DFT results

When LiNb8O10 in I41/amd is calculated with DFT (r2SCAN), the bare conduction-electron plasma energy E$_p$ is 1.74 eV, the smallest principal value of unscreened ħω_p is 1.22 eV, the energy of the lowest plasmon mode is 13.32 eV, the solar absorptance at zero transmittance is 65 %, the visible transmittance T$_{vis}$ at a film thickness of 10 nm is 48 % and the hyperbolic bandwidth is 0.00 eV.
When tetragonal Ta-Rh-Ir compound Ta$_3$Rh$_2$Ir in P4/mmm is calculated with DFT (r2SCAN), the bare conduction-electron plasma energy E$_p$ is 7.22 eV, the smallest principal value of unscreened ħω_p is 6.97 eV, the solar absorptance at zero transmittance is 37 %, the visible transmittance T$_{vis}$ at a film thickness of 10 nm is 17 %, the hyperbolic bandwidth is 0.00 eV and the mean ε2 over 800–2500 nm (interband only, no Drude term) is 18.
When GdPt4In in F-43m is calculated with DFT (r2SCAN), the bare conduction-electron plasma energy E$_p$ is 3.57 eV, the energy of the lowest plasmon mode is 13.02 eV, the solar absorptance at zero transmittance is 42 %, the visible transmittance T$_{vis}$ at a film thickness of 10 nm is 14 % and the mean ε2 over 800–2500 nm (interband only, no Drude term) is 38.
We ran r2SCAN+rVV10 on tetragonal Ca-Ir-Sn compound CaIrSn in P4/nmm and found that its bare conduction-electron plasma energy E$_p$ is 3.39 eV, its smallest principal value of unscreened ħω_p is 2.91 eV, its energy of the lowest plasmon mode is 12.44 eV, its solar absorptance at zero transmittance is 52 %, its visible transmittance T$_{vis}$ at a film thickness of 10 nm is 30 % and its hyperbolic bandwidth is 0.00 eV.
We ran DFT (r2SCAN) on Rh3CuAl4 in Pmmm and found that its bare conduction-electron plasma energy E$_p$ is 4.92 eV, its smallest principal value of unscreened ħω_p is 4.22 eV, its energy of the lowest plasmon mode is 19.75 eV, its LSPR quality factor −ε′/ε″ (λ = 633 nm) is 0.50, its solar absorptance at zero transmittance is 40 % and its visible transmittance T$_{vis}$ at a film thickness of 10 nm is 36 %.
When orthorhombic Sr-Ga-Sn compound Sr$_3$Ga$_2$Sn$_3$ in Cmcm is calculated with DFT (r2SCAN), the bare conduction-electron plasma energy E$_p$ is 2.00 eV, the smallest principal value of unscreened ħω_p is 1.55 eV, the energy of the lowest plasmon mode is 11.94 eV, the solar absorptance at zero transmittance is 48 %, the visible transmittance T$_{vis}$ at a film thickness of 10 nm is 20 % and the hyperbolic bandwidth is 0.00 eV.
When monoclinic Mg-Pd-Au compound Mg$_2$Pd$_5$Au$_2$ in C2/m is calculated with DFT (r2SCAN), the bare conduction-electron plasma energy E$_p$ is 4.81 eV, the smallest principal value of unscreened ħω_p is 4.48 eV, the LSPR quality factor −ε′/ε″ (λ = 633 nm) is 0.44, the solar absorptance at zero transmittance is 35 %, the visible transmittance T$_{vis}$ at a film thickness of 10 nm is 27 % and the hyperbolic bandwidth is 0.00 eV.
When hexagonal chromium arsenide CrAs in P6$_3$/mmc is calculated with DFT (r2SCAN), the bare conduction-electron plasma energy E$_p$ is 3.05 eV, the smallest principal value of unscreened ħω_p is 2.75 eV, the energy of the lowest plasmon mode is 20.15 eV, the solar absorptance at zero transmittance is 54 %, the visible transmittance T$_{vis}$ at a film thickness of 10 nm is 30 % and the hyperbolic bandwidth is 0.00 eV.
When hexagonal C$_2$GeSbTa$_4$ in P-6m2 is calculated with DFT (r2SCAN), the bare conduction-electron plasma energy E$_p$ is 4.63 eV, the smallest principal value of unscreened ħω_p is 4.30 eV, the energy of the lowest plasmon mode is 21.12 eV, the LSPR quality factor −ε′/ε″ (λ = 633 nm) is 0.10, the solar absorptance at zero transmittance is 43 % and the visible transmittance T$_{vis}$ at a film thickness of 10 nm is 24 %.
We ran DFT (r2SCAN) on Co2NiInN in P4/mmm and found that its bare conduction-electron plasma energy E$_p$ is 2.62 eV, its smallest principal value of unscreened ħω_p is 2.50 eV, its energy of the lowest plasmon mode is 15.03 eV, its solar absorptance at zero transmittance is 54 %, its visible transmittance T$_{vis}$ at a film thickness of 10 nm is 31 % and its hyperbolic bandwidth is 0.00 eV.
When tetragonal cerium osmium silicide CeOsSi in P4/nmm is calculated with DFT (r2SCAN), the bare conduction-electron plasma energy E$_p$ is 2.23 eV, the smallest principal value of unscreened ħω_p is 1.98 eV, the energy of the lowest plasmon mode is 16.45 eV, the solar absorptance at zero transmittance is 50 %, the visible transmittance T$_{vis}$ at a film thickness of 10 nm is 33 % and the hyperbolic bandwidth is 0.00 eV.
When Zr9W4Ni in P63/mmc is calculated with DFT (r2SCAN), the bare conduction-electron plasma energy E$_p$ is 1.93 eV, the smallest principal value of unscreened ħω_p is 1.87 eV, the energy of the lowest plasmon mode is 18.63 eV, the LSPR quality factor −ε′/ε″ (λ = 633 nm) is 0.13, the solar absorptance at zero transmittance is 38 % and the visible transmittance T$_{vis}$ at a film thickness of 10 nm is 19 %.
We ran DFT (r2SCAN) on orthorhombic La-Cu-Al compound La$_2$Cu$_4$Al$_5$ in Fmmm and found that its bare conduction-electron plasma energy E$_p$ is 3.25 eV, its smallest principal value of unscreened ħω_p is 2.73 eV, its energy of the lowest plasmon mode is 13.42 eV, its LSPR quality factor −ε′/ε″ (λ = 633 nm) is 0.03, its solar absorptance at zero transmittance is 41 % and its visible transmittance T$_{vis}$ at a film thickness of 10 nm is 18 %.
When cubic Li-Hg compound Li$_3$Hg in Fm-3m is calculated with DFT (r2SCAN), the bare conduction-electron plasma energy E$_p$ is 6.80 eV, the energy of the lowest plasmon mode is 5.07 eV, the LSPR quality factor −ε′/ε″ (λ = 633 nm) is 4.5, the solar absorptance at zero transmittance is 14 %, the visible transmittance T$_{vis}$ at a film thickness of 10 nm is 57 % and the mean ε2 over 800–2500 nm (interband only, no Drude term) is 27.
When tetragonal palladium gallium arsenide Pd$_7$GaAs$_2$ in I4/mmm is calculated with DFT (r2SCAN), the bare conduction-electron plasma energy E$_p$ is 4.37 eV, the smallest principal value of unscreened ħω_p is 4.19 eV, the LSPR quality factor −ε′/ε″ (λ = 633 nm) is 0.38, the solar absorptance at zero transmittance is 38 %, the visible transmittance T$_{vis}$ at a film thickness of 10 nm is 24 % and the hyperbolic bandwidth is 0.00 eV.
When Rh5Ir in Amm2 is calculated with DFT (r2SCAN), the bare conduction-electron plasma energy E$_p$ is 7.33 eV, the smallest principal value of unscreened ħω_p is 6.59 eV, the energy of the lowest plasmon mode is 9.19 eV, the LSPR quality factor −ε′/ε″ (λ = 633 nm) is 0.61, the solar absorptance at zero transmittance is 21 % and the visible transmittance T$_{vis}$ at a film thickness of 10 nm is 9 %.
We ran DFT (r2SCAN) on CaY2Pt3 in P4/mmm and found that its bare conduction-electron plasma energy E$_p$ is 6.26 eV, its energy of the lowest plasmon mode is 10.87 eV, its LSPR quality factor −ε′/ε″ (λ = 633 nm) is 0.66, its solar absorptance at zero transmittance is 37 %, its visible transmittance T$_{vis}$ at a film thickness of 10 nm is 41 % and its hyperbolic bandwidth is 0.00 eV.
When 1T-Se$_2$Ta is calculated with r2SCAN+rVV10, the bare conduction-electron plasma energy E$_p$ is 4.46 eV, the smallest principal value of unscreened ħω_p is 2.33 eV, the energy of the lowest plasmon mode is 21.02 eV, the LSPR quality factor −ε′/ε″ (λ = 633 nm) is 0.24 and the solar absorptance at zero transmittance is 54 %. Measurements on Se2Ta (P63/mmc) find a plasma energy of 0.746 eV (along c, from the spectral weight below 2,000 cm⁻¹, by infrared reflectivity, on a single crystal).
When orthorhombic AsN$_2$Ti$_4$ in Cmcm is calculated with DFT (r2SCAN), the bare conduction-electron plasma energy E$_p$ is 2.90 eV, the smallest principal value of unscreened ħω_p is 1.94 eV, the energy of the lowest plasmon mode is 20.11 eV, the LSPR quality factor −ε′/ε″ (λ = 633 nm) is 0.18, the solar absorptance at zero transmittance is 41 % and the visible transmittance T$_{vis}$ at a film thickness of 10 nm is 24 %.
We ran DFT (r2SCAN) on orthorhombic La-Y-Pd-Au compound LaYPdAu in Amm2 and found that its bare conduction-electron plasma energy E$_p$ is 4.03 eV, its smallest principal value of unscreened ħω_p is 3.18 eV, its energy of the lowest plasmon mode is 11.63 eV, its LSPR quality factor −ε′/ε″ (λ = 633 nm) is 0.06, its solar absorptance at zero transmittance is 42 % and its visible transmittance T$_{vis}$ at a film thickness of 10 nm is 36 %.
When orthorhombic La-Pt-Cu-In compound LaPtCuIn$_5$ in Imm2 is calculated with DFT (r2SCAN), the bare conduction-electron plasma energy E$_p$ is 4.12 eV, the smallest principal value of unscreened ħω_p is 3.59 eV, the energy of the lowest plasmon mode is 12.12 eV, the LSPR quality factor −ε′/ε″ (λ = 633 nm) is 0.26, the solar absorptance at zero transmittance is 35 % and the visible transmittance T$_{vis}$ at a film thickness of 10 nm is 17 %.
When trigonal hafnium tantalum carbide HfTa$_3$C$_2$ in P-3m1 is calculated with DFT (r2SCAN), the bare conduction-electron plasma energy E$_p$ is 3.06 eV, the smallest principal value of unscreened ħω_p is 2.84 eV, the energy of the lowest plasmon mode is 21.39 eV, the solar absorptance at zero transmittance is 49 %, the visible transmittance T$_{vis}$ at a film thickness of 10 nm is 26 % and the hyperbolic bandwidth is 0.00 eV.
We ran DFT (r2SCAN) on La2YIn in P4/mmm and found that its bare conduction-electron plasma energy E$_p$ is 3.18 eV, its smallest principal value of unscreened ħω_p is 3.05 eV, its energy of the lowest plasmon mode is 10.35 eV, its LSPR quality factor −ε′/ε″ (λ = 633 nm) is 0.49, its solar absorptance at zero transmittance is 37 % and its visible transmittance T$_{vis}$ at a film thickness of 10 nm is 25 %.
We ran DFT (r2SCAN) on hexagonal Y-Sc-Pt-In compound YScPt$_4$In$_2$ in P-6m2 and found that its bare conduction-electron plasma energy E$_p$ is 4.56 eV, its smallest principal value of unscreened ħω_p is 3.85 eV, its energy of the lowest plasmon mode is 11.97 eV, its LSPR quality factor −ε′/ε″ (λ = 633 nm) is 0.09, its solar absorptance at zero transmittance is 42 % and its visible transmittance T$_{vis}$ at a film thickness of 10 nm is 34 %.